Calculated properties

Compound & Symmetry & Case & observed & Functional & Result \\
\hline
Hf$_4$RuAl & I422, #97 & - & - & r2SCAN & average DOS within approximately ±0.2 eV of the Fermi level 0.914 states/eV per atom; G$_{Hill}$ 38.66 GPa; Hill Young's modulus E$_H$ 105.7 GPa; single-crystal elastic constant C11 191.7 GPa; single-crystal elastic constant C12 125.9 GPa; single-crystal elastic constant C13 95.67 GPa \\
Hf4N3 & I4/mmm & on the lattice of Nb4N3 & - & MS2 & average DOS within approximately ±0.2 eV of the Fermi level 0.438 states/eV per atom \\
Ni5Al & P-62m & (10-10) surface, 11.2 Å film & - & HSE06 & average DOS within approximately ±0.2 eV of the Fermi level 0.261 states/eV per atom; spin polarization near E$_F$ -14.16 %; maximum site-projected spin moment 0.908 μB \\
Mn$_2$Rh$_3$Ge & P$\bar{3}$m1, #164 & external pressure of 9 GPa & - & HSE06 & average DOS within approximately ±0.2 eV of the Fermi level 0.173 states/eV per atom; spin polarization near E$_F$ 19.86 %; maximum site-projected spin moment 4.127 μB \\
HfNi$_2$Si$_2$ & I4/mmm, #139 & - & - & HSE12s & average DOS within approximately ±0.2 eV of the Fermi level 0.314 states/eV per atom \\
NbWSSe3 & P3m1 & -0.8% biaxial strain in the (0001) plane & - & BEEF-vdW & average DOS within approximately ±0.2 eV of the Fermi level 0.556 states/eV per atom; E$_{strained}$ − E$_{unstrained}$ 1.878 meV/atom; average in-plane stress (tensile positive) -1.547 GPa \\
Fe$_5$Ga$_2$Ge & I4/mmm, #139 & - & - & TASK & average DOS within approximately ±0.2 eV of the Fermi level 0.742 states/eV per atom; spin polarization near E$_F$ -62.99 %; maximum site-projected spin moment 2.730 μB \\
dicobalt boride (Co$_2$B) & I4/mcm, #140 & ε$_{biax}$ = +0.8% in the (001) plane & unstrained Co2B (tetragonal I4/mcm): ordered moment = 0.76 μB (for Co, magnetization) & LDA & average DOS within approximately ±0.2 eV of the Fermi level 1.123 states/eV per atom; spin polarization near E$_F$ -49.83 %; maximum site-projected spin moment 0.878 μB \\
RbAs & Cmcm, #63 & - & - & TASK & average DOS within approximately ±0.2 eV of the Fermi level 0.429 states/eV per atom \\
Hf$_4$ZnAlC$_2$ & P$\bar{6}$m2, #187 & - & - & r2SCAN & average DOS within approximately ±0.2 eV of the Fermi level 0.458 states/eV per atom \\
ScTaP$_2$ & R$\bar{3}$m, #166 & - & - & HSE06 & average DOS within approximately ±0.2 eV of the Fermi level 0.294 states/eV per atom; avg. Fermi velocity v$_F$ 6.288 10⁵ m/s \\
ordered Ba$_{0.5}$Ca$_{0.5}$Si$_2$ & P$\bar{3}$m1, #164 & - & - & HSE06 & average DOS within approximately ±0.2 eV of the Fermi level 0.167 states/eV per atom \\
CrRh2Te4 & C2/m & (001) surface, 17.8 Å film & - & PBEsol & average DOS within approximately ±0.2 eV of the Fermi level 0.757 states/eV per atom; spin polarization near E$_F$ 1.49 %; maximum site-projected spin moment 2.814 μB \\
ordered Sr$_{0.5}$Ca$_{0.5}$Sn$_3$ (10$\bar{1}$1) & R$\bar{3}$m, #166 & 11.5 Å thick layer & - & PBEsol & average DOS within approximately ±0.2 eV of the Fermi level 0.398 states/eV per atom \\
Pd3Se & Cmcm & (100) surface, 11.5 Å film & - & r2SCAN & average DOS within approximately ±0.2 eV of the Fermi level 0.555 states/eV per atom \\
Ba$_2$Pd$_3$P & Pmm2, #25 & - & - & r2SCAN+rVV10 & average DOS within approximately ±0.2 eV of the Fermi level 0.489 states/eV per atom \\